ZrI3 [Pmmn, No. 59] was studied in HSE06, corrected for spin-orbit coupling, where its computed bandgap energy equals 1.14 eV.
Within DFT-r2SCAN, Ni5AlP2 [Immm, No. 71] is found to have a ΔHf of -0.48 eV atom⁻¹.
RbPu4O12 [P-1, No. 2] was studied in r²SCAN+U, where its convex hull distance ΔE_hull equals 159 meV/atom and its ρ_calc equals 6.83 g/cc.
Substitutional Al on the Zn site (Al_Zn) in ZnSe2O5 [Pbcn, No. 60] was studied in DFT-HSE06, where its (-1/+1) charge transition level above the VBM equals 3.04 eV and its (-1/+1) charge transition level below the CBM equals 1.36 eV.
MnNiCuAl [F-43m] was studied in r²SCAN with spin–orbit coupling, where its local orbital moment on Mn for spin quantisation along the a axis equals 0.008 μ_B, its local orbital moment on Ni for spin quantisation along the a axis equals 0.024 μ_B and its local orbital moment on Cu for spin quantisation along the a axis equals 0.005 μ_B.
Zr2IrGa3 [Cm, No. 8] was studied in DFT-r2SCAN, where its elastic constant C11 equals 233 GPa, its elastic constant C12 equals 112 GPa, its elastic constant C13 equals 86.7 GPa, its elastic constant C22 equals 213 GPa, its elastic constant C23 equals 123 GPa and its elastic constant C33 equals 198 GPa.
Within r²SCAN+rVV10, melt-quenched amorphous Zr0.65Ta0.29Hf0.06Ox (remark: a learned potential made the glass) is found to have a density d of 6.56 g/cc.
Within r²SCAN+rVV10, Na3Cr2PaTe6 [C2/m, No. 12] is found to have a Cr 3d orbital occupancy per atom of 4.8, a band center ε_3d − EF of occupied Cr states of -2.29 eV, a Pa 6d orbital occupancy per atom of 2.7, a Pa 5f orbital occupancy per atom of 1.9, a band center ε_5f − EF of occupied Pa states of -1.21 eV and a Te 5s orbital occupancy per atom of 1.7.
Within r²SCAN with HSE06 band edges, O vacancy in La3ONS2 [C2/m] (remark: further charges may be stable) is found to have a ZPL (h⁺ capture at q = +1) of 2.01 eV, a Franck–Condon shift for hole capture at charge +1 of 0.61 eV, a mean energy of the phonons coupled to hole capture by a centre of charge +1 of 37 meV, a S (Huang–Rhys, lower bound) for h⁺ capture at q = +1 of 16.5, a classical nonradiative hole-trapping barrier (defect charge +1 before capture) of 0.80 eV and a photoluminescence peak energy for radiative recombination of a valence-band hole with the defect in charge state +1 of 1.40 eV.
Magnéli phase Ti4O7 was studied in PBE+D3, where its lattice parameter a equals 5.578 Å, its lattice parameter b equals 6.893 Å, its c-axis lattice parameter equals 7.115 Å, its unit-cell parameter α equals 64.28 °, its lattice angle β equals 71.30 ° and its interaxial angle gamma equals 75.24 °. Experimentally, it has a = 5.593 Å (X-ray diffraction, on the paper's own axes).
Within DFT-r2SCAN, YSn3 [I4/mmm] is found to have an average atomic basin volume of yttrium from Bader analysis of 17.3 Å^3 and an average atomic basin volume of tin from Bader analysis of 29.1 Å^3.
Interstitial Ta in galena (PbS) [Fm-3m] was studied in DD-RSH-CAM (remark: further charges may be stable), where its (+1/+2) charge transition level above the VBM equals 0.57 eV, its (+1/+2) charge transition level below the CBM equals 0.00 eV, its (0/+1) charge transition level above the VBM equals 0.57 eV and its (0/+1) charge transition level below the CBM equals 0.00 eV.
Within DFT-r2SCAN, Sc3HfZn4 [P4/mmm, No. 123] is found to have a real relative permittivity (n² − k²) at 633 nm of 2.5 and an ε″(633 nm) of 20.
Within DFT-r2SCAN, ordered RhGe0.75Si0.25 [Pm, No. 6] is found to have a Rh 4d orbital occupancy per atom of 8.4, a band center ε_4d − EF of occupied Rh states of -2.86 eV, a Ge 4s orbital occupancy per atom of 1.4, a band center ε_4s − EF of occupied Ge states of -9.07 eV, a Ge 4p orbital occupancy per atom of 2.6 and a band center ε_4p − EF of occupied Ge states of -3.86 eV.
V3Re5 [P4/mmm, No. 123] was studied in PET-OMat-S (machine-learned potential), where its ΔHf equals -0.22 eV atom⁻¹.
Within PET-MAD-S 1.6 (machine-learned potential), ZrPtGe [Pnma, No. 62] is found to have a V/N of 17.2 Å³ per atom. In the lab, it shows a volume of 16.91 Å³/atom (295 K, diffraction).
Within r²SCAN+U, Ti2V4O9 [P-3c1] is found to have an ω_max of 680 1/cm, an ωLO,max at Γ of 675 1/cm, a first moment of the normalized phonon density of states of 381 1/cm, a θD (from mean phonon frequency) of 731 K, a widest phononic band gap of 0 1/cm and a ZPE of 70.9 meV/atom.
HfFeCo [Imma] was studied in DFT-r2SCAN, where its first-neighbor distance r(Fe–Fe) equals 2.44 Å, its NN Fe–Co separation equals 2.45 Å and its NN Hf–Fe separation equals 2.83 Å.
TbSF [P4/nmm, No. 129] was studied in DFT-r2SCAN, where its sulfur electric field gradient (Vzz) equals -2.66 ×10²¹ V/m², its EFG asymmetry parameter η at the S site equals 0.00, its S quadrupolar coupling constant CQ (absolute value) equals 4.47 MHz, its highest nuclear quadrupole resonance frequency of sulfur equals 2.23 MHz, its fluorine electric field gradient (Vzz) equals 1.41 ×10²¹ V/m² and its EFG asymmetry parameter η at the F site equals 0.00.
Within DFT-r2SCAN, BaPd2In3 [Cmcm, No. 63] is found to have an interband ε2 at 3 eV of 10 and an interband ε2 at 5 eV of 5.2.
Within DFT-PBEsol, Zr3AlO [Cmcm, No. 63] (biaxially strained by +1.5% in the (001) plane) is found to have a V/N of 17.1 Å³ per atom.
Within DFT-r2SCAN, CaLa5Ag4 [P4/mmm, No. 123] is found to have a V/N of 30.6 Å³ per atom.
Ag2ZnSiO4 [Pc, No. 7] was studied in DFT-r2SCAN, where its elastic constant C11 equals 151 GPa, its elastic constant C12 equals 100 GPa, its elastic constant C13 equals 112 GPa, its elastic constant C22 equals 115 GPa, its elastic constant C23 equals 95.0 GPa and its elastic constant C33 equals 170 GPa.
Within r²SCAN+rVV10 with HSE06 band edges, F-43m InP(100) on Cmcm DyCl3(001), fit 2 (remark: 4f levels left out) is found to have a band offset VBM(film) − VBM(substrate) of 3.95 eV and a band offset CBM(film) − CBM(substrate) of 0.545 eV.
Within r²SCAN+U, YCrTiO5 [Pbam, No. 55] (at a temperature of 600 K) is found to have a lattice thermal conductivity of 3.0 W/(m·K), an isotopically pure lattice thermal conductivity of 3.1 W/(m·K), a lattice thermal conductivity of a polycrystal with 100 nm grains of 2.7 W/(m·K), a lattice thermal diffusivity of 0.91 mm²/s, an isochoric heat capacity per unit volume of 3.35 MJ/(m³ K) and an anharmonic linewidth/frequency (heat-capacity-weighted, %) of 4.4.
Ta4Mo3Ir [Pmmm, No. 47] was studied in DFT-r2SCAN, where its N(EF) with SOC equals 0.57 per eV per atom.
CaCu6O8 [Fm-3m, No. 225] was studied in DFT-r2SCAN, where its density of states at the Fermi level equals 0.16 per eV per atom.
FrRb2Au3P2 [R-3m, No. 166] was studied in r²SCAN+rVV10 shifted to the HSE06 gap, where its n(0) equals 2.72, its high-frequency relative permittivity equals 7.42, its refractive index at 589 nm equals 3.32, its Δn (long-wavelength limit) equals 0.209, its Δn at 589 nm equals 0.567 and its direct optical absorption onset E_onset at 1 μm⁻¹ equals 2.13 eV.
Within DFT-r2SCAN, Mg6TiO8 [Fm-3m, No. 225] is found to have a computed direct gap Eg,dir of 4.189 eV.
Within r²SCAN with spin–orbit coupling, electrons in Bi3O5 [P-1] is found to have a Seebeck coefficient at 900 K and a carrier concentration of 1e+18 cm⁻³ of -748 μV/K, a Seebeck coefficient at 900 K and a carrier concentration of 1e+19 cm⁻³ of -556 μV/K, a Seebeck coefficient at 900 K and a carrier concentration of 1e+20 cm⁻³ of -357 μV/K and a Seebeck coefficient at 900 K and a carrier concentration of 1e+21 cm⁻³ of -155 μV/K.
Within DFT-PBEsol, the (001) surface of La3FeC3 [Cmcm] (10.9 Å film) is found to have an average nearest-neighbor distance of 2.101 Å, a slab thickness d between the centres of the outermost atoms of 8.257 Å and a min. internuclear distance of 1.759 Å.
Within r²SCAN with HSE06's shift, melt-quenched amorphous Sn0.56Mg0.23Zn0.16W0.05Ox (remark: a learned potential made the glass) is found to have a computed Tauc optical gap of 3.112 eV and a refractive index at 633 nm of 1.988.